PbGe3Se4 [P-6m2] by vdW-DF3-opt2 => volume 24 Å³ per atom
Ba2TaO3N [Immm] by r²SCAN+rVV10 => volume 16 Å³ per atom
Ca2B2O5 [P21/c] by r2SCAN => volume 12 Å³ per atom; vs experiment: volume = 12.04 Å³/atom (diffraction)
Sc2Ge2Se5 [P-3m1] by PBE+rVV10L => volume 24 Å³ per atom